Calculated properties

## half-Heusler AuErPb
PBEsol, harmonic, at constant volume results
vibrational heat capacity at 298 K from PBEsol harmonic phonon calculations: 73.5 J/(mol K)

## delafossite CuO2Sc in R-3m, no. 166
DFT (PBEsol) results
frequency of the lowest Γ-point optical mode (negative values denote imaginary frequencies): 134.7 1/cm
linear CTE α_avg (300 K): 3.051 ppm/K
in-plane (⊥ c) coefficient of linear thermal expansion at 300 K: 5.873 ppm/K
linear thermal expansivity along c at 300 K: -2.594 ppm/K
mode-averaged Grüneisen parameter at T = 300 K: 0.496
Cp (300 K): 78.76 J/(mol K)

## trigonal B2GaP3 in P3m1, no. 156
DFT (PBEsol) results
third-law entropy at 298.15 K: 95.16 J/(mol K)

## hexagonal CRe3 in P6_3/mmc, no. 194
PBEsol, quasi-harmonic to first order, at constant pressure, with the electrons' part, if any results
Cp at 300 K (PBEsol): 87.6 J/(mol K)

## orthorhombic AgBaCu3Se3 in Cmcm, no. 63, element: Cu
PBEsol, harmonic, at constant volume results
vibrational heat capacity at 298 K from PBEsol harmonic phonon calculations: 192.8 J/(mol K)

## NaH in Fm-3m
PET-OMAD-S (machine-learned potential) results
remark: doubtful
linear CTE α_avg (300 K): 46.66 ppm/K
mode-averaged Grüneisen parameter at T = 300 K: 1.474
Cp (300 K): 36.74 J/(mol K)
third-law entropy at 298.15 K: 39.22 J/(mol K)
experiment: linear thermal expansion coefficient = 64 10⁻⁶/K (300 to 673 K), heat capacity = 36.39 J/(mol K) (298 K), standard entropy = 40 J/(mol K) (298.15 K, evaluated compilation)

## tetragonal titanium monoaluminide (TiAl) in I4_1/amd, no. 141
DFT (PBEsol) results
third-law entropy at 298.15 K: 48.10 J/(mol K)
experiment: TiAl (δ): standard entropy = 52.3 J/(mol K) (298 K)

## InBP2 in P3m1
PET-OMAD-S (machine-learned potential) results
frequency of the lowest Γ-point optical mode (negative values denote imaginary frequencies): 94.91 1/cm
linear CTE α_avg (300 K): 4.677 ppm/K
in-plane (⊥ c) coefficient of linear thermal expansion at 300 K: 4.726 ppm/K
linear thermal expansivity along c at 300 K: 4.580 ppm/K
mode-averaged Grüneisen parameter at T = 300 K: 0.624
Cp (300 K): 81.04 J/(mol K)

## tetragonal Be5CoNi2 in P4/mmm, no. 123
PBEsol, harmonic results
edge ratio ν_high/ν_low of the lowest-frequency vibrational band gap calculated with PBEsol (1 if no gap opens): 1.34
PBEsol zero-point energy: 71.6 meV/atom
vibrational entropy at 298 K (PBEsol): 127.2 J/(mol K)
vibrational heat capacity at 298 K from PBEsol harmonic phonon calculations: 148.0 J/(mol K)

## tetragonal CdS2Zn in P-4m2, no. 115
PET-OMAD-S (machine-learned potential) results
frequency of the lowest Γ-point optical mode (negative values denote imaginary frequencies): 47.07 1/cm
linear CTE α_avg (300 K): 5.555 ppm/K
mode-averaged Grüneisen parameter at T = 300 K: 0.647
Cp (300 K): 91.80 J/(mol K)
third-law entropy at 298.15 K: 131.72 J/(mol K)

## ZnSe in Cmc21
DFT (PBEsol) results
linear CTE α_avg (300 K): 6.816 ppm/K
mode-averaged Grüneisen parameter at T = 300 K: 0.758
Cp (300 K): 47.52 J/(mol K)
third-law entropy at 298.15 K: 72.94 J/(mol K)
experiment: ZnSe (F-43m): Grüneisen parameter = 0.75 (high-temperature value, thermal expansion); ZnSe (sphalerite, F-43m): linear thermal expansion coefficient = 7.1 10⁻⁶/K, heat capacity = 49 J/(mol K); ZnSe (α, F-43m): standard entropy = 68.1 J/(mol K) (298.15 K, Knudsen effusion)

## ZrGe in Fm-3m
PBEsol, quasi-harmonic to first order, at constant pressure results
Cp at 300 K (PBEsol): 47.4 J/(mol K)